First-principles data

r²SCAN predicts that the monoclinic Al2GaCu3Se6 (11-2) surface in C2 (terminated by 3 Se over 3 Al, 3 Se and Ga2Al, from the bulk band edges) has a CBM depth below vacuum of 4.19 eV.

r²SCAN gives huntite-type YAl3B4O12 a Kurtz–Perry effective second-harmonic generation coefficient dKP of 1.28 pm/V, a d_max for E(2ω) ∥ E(ω) of 1.85 pm/V and a Miller's delta of 0.142 pm/V.

r²SCAN gives monoclinic Pt2Rh3Nb4 in C2/m (remark: metallic, and in good metals electrons carry most of the heat) a bulk modulus divided by modulus of rigidity of 2.58, a P-wave velocity VP of 5.39 km/s, a shear sound velocity of 2.72 km/s, a vm of 3.05 km/s, a Debye temperature TD of 363 K and a glass limit of κ_lat of 0.96 W/m·K.

r²SCAN+rVV10 gives KV3Sb5 in P6/mmm a relative change in magnetic moment per unit volumetric strain, (dM/M)/(dV/V) of 1.03 and a K of 28.4 GPa.

r²SCAN+rVV10 gives hexagonal Zr3AlN2 in P63/mmc a modulus of rigidity of 125 GPa and a modulus of elasticity of 305 GPa.

r²SCAN predicts that Mg2Si2As3P in C2 (gap: HSE06, wavelength: 589, thickness: 500) has a calculated Kane energy at the minimum direct band gap of 0.01 eV.

r²SCAN+U predicts that triclinic VSn2TlF8 in P-1 has a number of electrons in occupied 5p states per Sn atom of 0.9, an occupied Sn 5p band centre relative to the VBM of -4.28 eV, a number of electrons in occupied 3d states per V atom of 2.9, an occupied V 3d band centre relative to the VBM of -2.24 eV, a number of electrons in occupied 2p states per F atom of 5.6 and an occupied F 2p band centre relative to the VBM of -4.59 eV.

HSE06 gives B7NAs6 in I-4m2 (on the lattice of B7NP6) a calculated min. direct gap of 0.557 eV.

r²SCAN+U+rVV10 predicts that β-V2O5 has a heat of formation of -2.26 eV atom⁻¹. Experimentally, V2O5 (Pmmn) has a formation enthalpy of -1551 kJ/mol (powder, 298 K, standard enthalpy quoted from the CRC Handbook).

r²SCAN gives orthorhombic AgBa in Pnma a ρ(300 K) of 51.0 μΩ·cm.

r²SCAN+rVV10 predicts that LaScTe3 in Pnma has an electron DOS mass mde of 1.9 m₀, a Nc at 300 K of 6.6e+19 per cm³, an energy separation between the two lowest conduction bands of 0.00 eV, an effective mass (holes) of 0.34 m₀, a valence band DOS mass of 0.37 m₀ and an effective valence band density of states (300 K) of 5.7e+18 per cm³.

r²SCAN gives the Se 3d core level of Sc2Se3 in Fddd (reference: 2H-NbSe2, in space group 194) a core-electron binding energy (CEBE) measured from the VB top of 53.05 eV, a chemical shift of the core level of -0.05 eV, an initial-state core-level shift of -0.72 eV and a screening contribution to the core-level shift of 0.67 eV.

r²SCAN+rVV10 predicts that Ba2ScAlTe5 in Cmc21 has a C44 of 12.6 GPa, a C55 of 31.1 GPa and a C66 of 21.8 GPa.

TM predicts that tetragonal AlPt3 in P4/mbm has a near-Fermi-level density of states (DOS, window half-width ≈ 0.4 eV) of 0.528 states/eV per atom.

r²SCAN gives orthorhombic ScBiLaO2 in Cmcm (remark: elastically unstable) a C11 of 151 GPa, a C12 of 34.1 GPa, a C13 of 44.3 GPa, a C22 of 96.5 GPa, a C23 of 34.5 GPa and a C33 of 161 GPa.

r²SCAN gives S substituting for N (site 2 of 2) in Nb4Cr4CN3 in Amm2 (1 in 6) a near-Fermi-level density of states (DOS, window half-width ≈ 0.4 eV) of 0.395 states/eV per atom.